DFT results

Crystal & Space group & System & measured & Functional & Remark & Result \\
\hline
KLaMo$_{2}$O$_{8}$ & P-3m1 & - & - & r2SCAN & - & magnitude of C$_{Q}$(La) 73.6 MHz; maximum lanthanum nuclear quadrupole resonance (NQR) frequency 15.8 MHz; V$_{zz}$(Mo) 0.32 ×10²¹ V/m²; quadrupole asymmetry parameter for molybdenum 0.00; magnitude of C$_{Q}$(Mo) 0.169 MHz; maximum molybdenum nuclear quadrupole resonance (NQR) frequency 0.051 MHz \\
Pd$_{2}$CuCd & P4/mmm & - & - & PBEsol & - & mass per unit volume 10.99 g/cm^3; E$_{compound}$ − E$_{competing}$ phases 0 meV atom⁻¹; DOS(E$_{F}$) 0.24 per eV per atom \\
MgSnN2 & I-42d & - & MgSnN2 (alloy, Fm-3m): band gap 2.3 eV & GW (G₀W₀@r²SCAN) & - & calculated energy gap 2.40 eV \\
BiCoF5 & C2/c & - & - & r²SCAN+U & - & m$_{e}$* (DOS) 13 m_e; effective conduction band density of states (300 K) 1.1e+21 cm^-3; gap to the next-higher conduction band in the same spin channel 0.15 eV; hole mass 21 m_e; valence-band density-of-states effective mass 14 m_e; valence band effective density of states N$_{v}$ at room temperature 1.2e+21 cm^-3 \\
LiTaPtZn & F-43m & - & - & revM11 & - & calculated energy gap 5.74 eV \\
fcc Ni(100)/α-B$_{6}$O(01-12) & - & - & - & r²SCAN+rVV10 & this method failed a lab check: work of separation & separation work 3.54 J m-2 \\
C$_{10}$H$_{10}$N$_{4}$O & Cc & - & - & r²SCAN+rVV10 & - & energy above the hull (EAH) 303 meV atom⁻¹; crystal binding energy relative to isolated atoms 4.90 eV/atom; mass per unit volume 1.44 g/cm^3 \\
ZnGa$_{4}$Al$_{5}$ & Pmmm & - & - & r2SCAN & - & Drude plasma energy ħΩ_p 11.49 eV; root-mean-square Fermi velocity 15.1 ×10⁵ m/s; ρλ 6.00 ×10⁻¹⁶ Ω m²; lowest free-carrier plasma energy 11.43 eV; maximum plasma frequency 11.52 eV; ρλ product along the best axis 5.93 ×10⁻¹⁶ Ω m² \\
grossite CaAl$_{4}$O$_{7}$ & - & hole carriers & - & r²SCAN + spin-orbit coupling & - & maximum power factor divided by relaxation time at room temperature 13 ×10¹⁰ W/(m K² s); maximum power factor divided by relaxation time at 600 K 19 ×10¹⁰ W/(m K² s); maximum power factor divided by relaxation time at 900 K 21 ×10¹⁰ W/(m K² s) \\
Ba$_{3}$(BO$_{3}$)P & P6$_{3}$/mmc & potassium-on-barium substitution, Wyckoff position 4f (1/3, 2/3, 0.6) & - & DD-RSH-CAM & further charges may be stable & acceptor ionization energy (0/−1) 0.35 eV; (0/−1) thermodynamic transition level below the conduction band edge 2.53 eV \\
FeBiO$_{4}$ & Cmmm & - & - & PBEsol & - & net magnetization 0.45 μB/atom \\
Ga2Te5 & I4/m & (100) surface & - & RPBE & relaxed again to an a axis 6% longer than its try's & carbon adsorption energy calculated with the RPBE functional 4.84 eV \\
LuFeO3 & P63cm & - & - & r²SCAN+U & - & bulk modulus 179 GPa \\
Mg$_{2}$HgSe$_{3}$ & Cc & - & - & HSE12 & - & CBM effective mass 0.18 m_e \\
Li$_{4}$P$_{3}$ & Pnma & - & - & r2SCAN & - & reflection dip wavelength λ$_{dip}$ 550 nm; reflectivity at the dip 20 % \\
BaSr$_{2}$Ca$_{4}$ & P3m1 & (11-20) slab, 6.0 Å thick layer & - & HSE06 & - & average DOS within approximately ±0.2 eV of the Fermi level 1.255 states/eV per atom \\